Calculated properties

Q: What does r2SCAN give for ScPdGe in P-62m, no. 189?
A: The second-order elastic constant C11 is 207 GPa, the second-order elastic constant C12 is 81.4 GPa, the second-order elastic constant C13 is 106 GPa, the second-order elastic constant C33 is 188 GPa and the second-order elastic constant C44 is 70.0 GPa.

Task: estimate the LDA result for Mg2PbSiPAs3 in P1, no. 1 (remark: doubtful: it includes the strain energy of another functional's geometry).
Answer: ΔEf -0.2 eV atom⁻¹

Task: estimate the r2SCAN result for Sc2AsTe in R-3m.
Answer: ⟨V_Bader⟩(Sc) 11.8 Å3, ⟨V_Bader⟩(As) 31.2 Å3 and ⟨V_Bader⟩(Te) 37.0 Å3

Task: estimate the r2SCAN result for CaAg2TiS4 in I-42m, no. 121.
Answer: no 2.500 and refractive index for polarisation parallel to the c-axis 2.615

Task: estimate the r2SCAN result for SrIn2 in P63/mmc.
Answer: theoretical Eg 0.0 eV

Q: What does HSE06 give for MgCd2S3 in Cmc21, no. 36?
A: The theoretical Eg is 2.9 eV.

Task: estimate the HSE06 + spin-orbit coupling result for holes in Y2Cu2O2SeS in P4mm.
Answer: thermoelectric power at 300 K and a carrier density of 1e+18 cm⁻³ 550 μV K⁻¹, thermoelectric power at 300 K and a carrier density of 1e+19 cm⁻³ 357 μV K⁻¹, thermoelectric power at 300 K and a carrier density of 1e+20 cm⁻³ 192 μV K⁻¹ and thermoelectric power at 300 K and a carrier density of 1e+21 cm⁻³ 72 μV K⁻¹

Task: estimate the r2SCAN result for CaSn(PO4)2 in C2/m, no. 12.
Answer: convex hull distance ΔE_hull 2 meV/atom, cohesive energy per atom 5.45 eV atom⁻¹, volumetric mass density 3.83 g/cm3 and energy of formation including the spin-orbit interaction -2.549 eV atom⁻¹

Task: estimate the r2SCAN result for SmGdV2O8 in I-4m2, no. 119.
Answer: me* (∥ ab) 1.3 m_e and c-axis electron effective mass 0.96 m_e

Q: What does r²SCAN+rVV10 shifted to the HSE06 gap give for CsAg2SbCl6 in R3, no. 146?
A: The static index of refraction (electronic only) is 1.96, the ε_inf is 3.86, the refractive index at 589 nm is 2.03, the long-wavelength birefringence is 0.025, the birefringence (λ = 589 nm) is 0.033 and the νd is 19.

Q: What does r²SCAN+U give for Y2FeCrO6 in P21/c, no. 14?
A: The modulus of elasticity in shear is 97.1 GPa, the elastic modulus is 251 GPa, the Poisson ratio (ν) is 0.29, the volumetric mass density is 5.70 g/cm3, the incompressibility K is 199 GPa and the universal anisotropic index is 0.08.

Task: estimate the r2SCAN result for BaSn2S3 in P-3m1, no. 164.
Answer: V/N 28 Å^3/atom
Experimentally, BaSn2S3 (P21/m) has a volume of 26.70 Å³/atom (diffraction).

Q: What does r²SCAN+rVV10 give for cubic aluminum arsenide (110)/tetragonal AlGaAs2(100) [zincblende (110)] (remark: not checked against measurements)?
A: The valence band offset ΔEv (positive if lower in AlGaAs2) is -0.26 eV and the conduction band offset ΔEc (positive if lower in AlGaAs2) is 0.04 eV.

Q: What does r2SCAN give for Co3NiSb12 in R-3?
A: The plasma energy is 1.73 eV, the vF,rms is 3.07 ×10⁵ m/s, the resistivity–mean free path product (ρλ) is 55.2 ×10⁻¹⁶ Ω m², the minimum unscreened plasma frequency is 1.59 eV, the max. plasma freq. is 1.80 eV and the best-axis ρλ is 51.8 ×10⁻¹⁶ Ω m².

Task: estimate the r2SCAN result for Ru2Pt7 in P-31m, no. 162.
Answer: mean density of states in a window of roughly ±0.2 eV centred on EF 1.425 states/eV per atom, Voigt–Reuss–Hill shear modulus 95.66 GPa, VRH Young's modulus 258.1 GPa, C11 413.2 GPa, C12 238.1 GPa and C13 202.9 GPa

Q: What does r2SCAN give for substitutional Eu on the Si site (EuSi) in non-crystalline Si3N4 (mean over sites) (remark: the same calculation in HSE06 failed its lab check in oxides; a learned potential made the glass)?
A: The transition level ε(0/−1) measured from the VBM is 0.26 eV and the transition level ε(−1/−2) measured from the VBM is 2.17 eV.

Task: estimate the SevenNet-l3i5 (machine-learned potential) result for Ta2SnS6 in P1 (P1 order) (remark: doubtful: it includes the strain energy of another functional's geometry).
Answer: ΔEf -0.7 eV atom⁻¹

Task: estimate the r²SCAN+rVV10 result for the TeSe5(1-21) surface in P1, no. 1.
Answer: surface formation energy 0.3 J m-2

Q: What does SevenNet-0+D3(BJ) (machine-learned potential) give for Ca2ScTaO6 in P4/mmm, no. 123?
A: The V/N is 13 Å^3/atom.

Task: estimate the r2SCAN result for Cu2InVSe4 in Ama2.
Answer: average Bader charge of Cu 0.38 e, average Bader charge of In 0.71 e, average Bader charge of V 1.38 e and average Bader charge of Se -0.71 e

Task: estimate the LDA result for a freestanding sheet of As5P (+3% biaxial strain in its plane) (remark: doubtful).
Answer: E_vac − E_CBM 4.3 eV

Task: estimate the r²SCAN+rVV10 result for KLaHgSe3 in Cmcm, no. 63.
Answer: convex hull distance ΔE_hull 16 meV/atom, cohesive energy per atom 3.80 eV atom⁻¹, volumetric mass density 5.68 g/cm3 and energy of formation including the spin-orbit interaction -1.475 eV atom⁻¹

Q: What does HSE06 give for caesium pyrosulfate in C2/c, no. 15?
A: The theoretical Eg is 7.1 eV.

Task: estimate the r²SCAN with HSE06 band edges result for an O interstitial (O_i) in YAM (yttrium aluminium monoclinic) (remark: further charges may be stable).
Answer: zero-phonon line energy E_ZPL for capture of an electron by the defect with charge 0 3.71 eV and Franck–Condon shift for electron capture at charge 0 4.14 eV

Task: estimate the r²SCAN+rVV10 shifted to the HSE06 gap result for RaN in C2/m, no. 12.
Answer: theoretical absorption onset energy minus bandgap 0.29 eV, lowest photon energy with direct absorption coefficient α_dir ≥ 10 μm⁻¹ 1.47 eV, direct optical absorption coefficient α at λ = 589 nm 26 per μm and ideal solar cell efficiency for a 0.5 μm thick absorber with direct absorption only 22.4 %

Q: What does r²SCAN+rVV10 shifted to the HSE06 gap give for ordered In2.5Al0.5Cl4 in F-43m, no. 216?
A: The static index of refraction (electronic only) is 1.94, the ε_inf is 3.75, the refractive index at 589 nm is 2.02, the νd is 14, the lowest photon energy with direct absorption coefficient α_dir ≥ 1 μm⁻¹ is 4.00 eV and the theoretical absorption onset energy minus bandgap is 0.18 eV.

Task: estimate the r²SCAN+rVV10 result for Mn2VS6 in C2/m.
Answer: rms displacement of S along the a axis at 298 K 0.099 Å, root-mean-square displacement of sulfur atoms along b at 298 K 0.083 Å and √⟨u_c²⟩ of S at 298 K 0.095 Å

Q: What does r²SCAN + spin-orbit coupling give for electron carriers in Hg2CdTeSe2 in Cmc21, no. 36 (remark: The undoped crystal's own electrons and holes change the coefficient by 10 μV/K or more up to 10¹⁸ per cm³ at 300 K, up to 10¹⁸ at 600 K and up to 10¹⁹ at 900 K, and the second set's often at heavier doping and lower temperature too. Those values hang on the gap, and on giving electrons and holes the same relaxation time. r2SCAN usually makes a gap too narrow. HSE06 gives these bands a gap of 0.29 eV)?
A: The thermoelectric power at 300 K and a carrier density of 1e+18 cm⁻³ is -85 μV K⁻¹ and the thermoelectric power at 300 K and a carrier density of 1e+19 cm⁻³ is -40 μV K⁻¹.

Task: estimate the HSE06 result for CsTiSe2 in C2/c, no. 15.
Answer: maximum absolute local magnetic moment on Ti (atomic-sphere integration) 0.81 μ_B

Task: estimate the r²SCAN + spin-orbit coupling result for antimony(III) sulfide in C2/m, no. 12 (remark: The undoped crystal's own electrons and holes change the coefficient by 10 μV/K or more up to 10¹⁸ per cm³ at 900 K, and the second set's often at heavier doping and lower temperature too. Those values hang on the gap, and on giving electrons and holes the same relaxation time. r2SCAN usually makes a gap too narrow. HSE06 gives these bands a gap of 1.69 eV).
Answer: intrinsic conductivity normalised by the relaxation time τ at 900 K 0.0038 ×10¹⁸ per Ω m s

Q: What does r²SCAN+rVV10 give for C30H30HgN4 in P-1?
A: The effective electron mass at 2° to the a* axis is 0.86 m_e, the conduction-band effective mass at 4° to the b direction is 1.9 m_e and the c-axis electron effective mass is 36 m_e.

Q: What does r2SCAN give for CoRh3Ir12 in P4/mmm, no. 123?
A: The electronic density of states N(EF) with SO coupling is 0.88 per eV per atom and the SOC-corrected cohesive energy is 6.08 eV atom⁻¹.